First-principles data

r2SCAN run on Li7VN4 (P42/nmc), at 600 K finished: lattice thermal conductivity = 3.2 W/(m K), isotopically pure lattice thermal conductivity = 3.2 W/(m K), lattice thermal conductivity in 100 nm grains = 3.0 W/(m K), lattice thermal diffusivity = 0.77 mm²/s, isochoric heat capacity = 4.10 MJ/(m³ K), heat capacity weighted anharmonic linewidth percent of frequency = 7.4
r2SCAN+rVV10 run on chalcopyrite CuAlTe2, at 600 K finished: lattice thermal conductivity (a) = 4.7 W/(m K), lattice thermal conductivity (b) = 4.7 W/(m K), lattice thermal conductivity (c) = 4.7 W/(m K)
r2SCAN run on Al5C3N (P63mc), at 300 K finished: lattice thermal conductivity = 26 W/(m K), isotopically pure lattice thermal conductivity = 26 W/(m K), lattice thermal conductivity in 100 nm grains = 16 W/(m K), lattice thermal diffusivity = 11 mm²/s, isochoric heat capacity = 2.39 MJ/(m³ K), heat capacity weighted anharmonic linewidth percent of frequency = 0.93
r2SCAN run on Sr7H12Cl2 (P-6), at 300 K finished: lattice thermal conductivity (a) = 4.5 W/(m K), lattice thermal conductivity (b) = 4.5 W/(m K), lattice thermal conductivity (c) = 7.3 W/(m K)
r2SCAN run on α-quartz GeO2 (P3121), at 600 K finished: lattice thermal conductivity = 3.1 W/(m K), isotopically pure lattice thermal conductivity = 3.1 W/(m K), lattice thermal conductivity in 100 nm grains = 2.6 W/(m K), lattice thermal diffusivity = 1.2 mm²/s, isochoric heat capacity = 2.71 MJ/(m³ K), heat capacity weighted anharmonic linewidth percent of frequency = 3.9
r2SCAN run on PbCl2-type CaF2, at 300 K finished: lattice thermal conductivity = 2.8 W/(m K), isotopically pure lattice thermal conductivity = 2.8 W/(m K), lattice thermal conductivity in 100 nm grains = 2.6 W/(m K), lattice thermal diffusivity = 0.96 mm²/s, isochoric heat capacity = 2.95 MJ/(m³ K), heat capacity weighted anharmonic linewidth percent of frequency = 4.6 [lab value: CaF2 (fluorite, Fm-3m): thermal conductivity 9.5 W/(m K) (298 K, natural)]
r2SCAN run on matlockite-type SrBrF, at 300 K finished: lattice thermal conductivity = 2.9 W/(m K), isotopically pure lattice thermal conductivity = 2.9 W/(m K), lattice thermal conductivity in 100 nm grains = 2.4 W/(m K), lattice thermal diffusivity = 1.6 mm²/s, isochoric heat capacity = 1.78 MJ/(m³ K), heat capacity weighted anharmonic linewidth percent of frequency = 2.8
r2SCAN run on TbMoO4F (P21/c, monoclinic), at 600 K finished: lattice thermal conductivity = 1.5 W/(m K), isotopically pure lattice thermal conductivity = 1.5 W/(m K), lattice thermal conductivity in 100 nm grains = 1.3 W/(m K), lattice thermal diffusivity = 0.54 mm²/s, isochoric heat capacity = 2.70 MJ/(m³ K), heat capacity weighted anharmonic linewidth percent of frequency = 6.8
r2SCAN run on CaMgGe (Pnma), at 300 K finished: lattice thermal conductivity (a) = 4.6 W/(m K), lattice thermal conductivity (b) = 4.8 W/(m K), lattice thermal conductivity (c) = 4.2 W/(m K)
r2SCAN run on BaW2TeO9 (P21), at 600 K finished: lattice thermal conductivity = 0.93 W/(m K), isotopically pure lattice thermal conductivity = 0.93 W/(m K), lattice thermal conductivity in 100 nm grains = 0.89 W/(m K), lattice thermal diffusivity = 0.35 mm²/s, isochoric heat capacity = 2.68 MJ/(m³ K), heat capacity weighted anharmonic linewidth percent of frequency = 6.7
r2SCAN+rVV10 run on UO2(OH)2 (Cmce), at 300 K finished: lattice thermal conductivity = 7.1 W/(m K), isotopically pure lattice thermal conductivity = 7.1 W/(m K), lattice thermal conductivity in 100 nm grains = 5.1 W/(m K), lattice thermal diffusivity = 2.9 mm²/s, isochoric heat capacity = 2.44 MJ/(m³ K)
r2SCAN+rVV10 run on Tm(OH)2Cl (Pnma), at 300 K finished: lattice thermal conductivity = 5.6 W/(m K), isotopically pure lattice thermal conductivity = 5.6 W/(m K), lattice thermal conductivity in 100 nm grains = 4.0 W/(m K), lattice thermal diffusivity = 2.3 mm²/s, isochoric heat capacity = 2.43 MJ/(m³ K)
r2SCAN+U run on CdCo2F6 (P-31m, trigonal), at 300 K finished: lattice thermal conductivity (a) = 5.3 W/(m K), lattice thermal conductivity (b) = 5.3 W/(m K), lattice thermal conductivity (c) = 4.5 W/(m K)
r2SCAN+rVV10 run on RhSiTe3 (R-3), at 600 K finished: lattice thermal conductivity = 7.3 W/(m K), isotopically pure lattice thermal conductivity = 7.4 W/(m K), lattice thermal conductivity in 100 nm grains = 4.0 W/(m K), lattice thermal diffusivity = 4.7 mm²/s, isochoric heat capacity = 1.54 MJ/(m³ K), heat capacity weighted anharmonic linewidth percent of frequency = 1.7
r2SCAN+U run on ordered In0.5Al0.5CrO3 (R3, rhombohedral), at 300 K finished: lattice thermal conductivity (a) = 16 W/(m K), lattice thermal conductivity (b) = 16 W/(m K), lattice thermal conductivity (c) = 16 W/(m K)
r2SCAN+U run on Mn2InTaO6 (R3), at 300 K finished: lattice thermal conductivity (a) = 5.3 W/(m K), lattice thermal conductivity (b) = 5.3 W/(m K), lattice thermal conductivity (c) = 5.4 W/(m K)
r2SCAN run on KNaSmTaO5 (P4/nmm, tetragonal), at 300 K finished: lattice thermal conductivity = 2.8 W/(m K), isotopically pure lattice thermal conductivity = 2.8 W/(m K), lattice thermal conductivity in 100 nm grains = 2.1 W/(m K), lattice thermal diffusivity = 1.2 mm²/s, isochoric heat capacity = 2.26 MJ/(m³ K), heat capacity weighted anharmonic linewidth percent of frequency = 4.4
r2SCAN+rVV10 run on InGa2Sb3 (Cc, monoclinic), at 300 K finished: lattice thermal conductivity = 13 W/(m K), isotopically pure lattice thermal conductivity = 13 W/(m K), lattice thermal conductivity in 100 nm grains = 4.8 W/(m K), lattice thermal diffusivity = 10 mm²/s, isochoric heat capacity = 1.31 MJ/(m³ K), heat capacity weighted anharmonic linewidth percent of frequency = 0.65
r2SCAN run on MgAs2O6 (P-31m), at 300 K finished: lattice thermal conductivity = 20 W/(m K), isotopically pure lattice thermal conductivity = 20 W/(m K), lattice thermal conductivity in 100 nm grains = 13 W/(m K), lattice thermal diffusivity = 7.0 mm²/s, isochoric heat capacity = 2.80 MJ/(m³ K), heat capacity weighted anharmonic linewidth percent of frequency = 0.89
r2SCAN+rVV10 run on BaInP (Pnma, orthorhombic), at 300 K finished: lattice thermal conductivity (a) = 2.9 W/(m K), lattice thermal conductivity (b) = 4.0 W/(m K), lattice thermal conductivity (c) = 3.1 W/(m K)
r2SCAN+U run on MgNiMn3O8 (R-3m), at 600 K finished: lattice thermal conductivity (a) = 10 W/(m K), lattice thermal conductivity (b) = 10 W/(m K), lattice thermal conductivity (c) = 4.5 W/(m K)
r2SCAN+U run on CuMnO3 (P-1, triclinic), at 300 K finished: lattice thermal conductivity (a) = 17 W/(m K), lattice thermal conductivity (b) = 16 W/(m K), lattice thermal conductivity (c) = 15 W/(m K)
r2SCAN+U run on MgMnInO4 (P4122, tetragonal), at 300 K finished: lattice thermal conductivity (a) = 12 W/(m K), lattice thermal conductivity (b) = 12 W/(m K), lattice thermal conductivity (c) = 11 W/(m K)
r2SCAN run on Gd2Be2GeO7 (P-421m), at 600 K finished: lattice thermal conductivity (a) = 3.1 W/(m K), lattice thermal conductivity (b) = 3.1 W/(m K), lattice thermal conductivity (c) = 3.4 W/(m K)
r2SCAN run on Nd3AgSiS7 (P63, hexagonal), at 300 K finished: lattice thermal conductivity (a) = 1.6 W/(m K), lattice thermal conductivity (b) = 1.6 W/(m K), lattice thermal conductivity (c) = 3.4 W/(m K)
r2SCAN+U run on CoMnWO6 (P-31c, trigonal), at 300 K finished: lattice thermal conductivity (a) = 8.2 W/(m K), lattice thermal conductivity (b) = 8.2 W/(m K), lattice thermal conductivity (c) = 5.7 W/(m K)
r2SCAN run on Al2SiS (I-42d, tetragonal), at 600 K finished: lattice thermal conductivity (a) = 11 W/(m K), lattice thermal conductivity (b) = 11 W/(m K), lattice thermal conductivity (c) = 10 W/(m K)
r2SCAN run on Tb2Cu(SO4)2(TeO3)2 (P-1, triclinic), at 300 K finished: lattice thermal conductivity (a) = 2.7 W/(m K), lattice thermal conductivity (b) = 1.9 W/(m K), lattice thermal conductivity (c) = 2.0 W/(m K)
r2SCAN run on SrAl2C2 (P-3m1), at 600 K finished: lattice thermal conductivity (a) = 11 W/(m K), lattice thermal conductivity (b) = 11 W/(m K), lattice thermal conductivity (c) = 5.9 W/(m K)
r2SCAN run on In2O3 (Pbca), at 300 K finished: lattice thermal conductivity (a) = 11 W/(m K), lattice thermal conductivity (b) = 8.7 W/(m K), lattice thermal conductivity (c) = 9.2 W/(m K) [lab value: In2O3 (Ia-3): thermal conductivity 15 W/(m K) (single crystal, 300 K)]
r2SCAN+rVV10 run on Ba3TaAs3O (Pnma, orthorhombic), at 600 K finished: lattice thermal conductivity (a) = 1.3 W/(m K), lattice thermal conductivity (b) = 1.1 W/(m K), lattice thermal conductivity (c) = 0.72 W/(m K)
r2SCAN+U run on CePO4 (P6222), at 300 K finished: lattice thermal conductivity (a) = 3.4 W/(m K), lattice thermal conductivity (b) = 3.4 W/(m K), lattice thermal conductivity (c) = 5.6 W/(m K) [lab value: CePO4 (monazite, P21/c): thermal conductivity 3.08 W/(m K) (298 K)]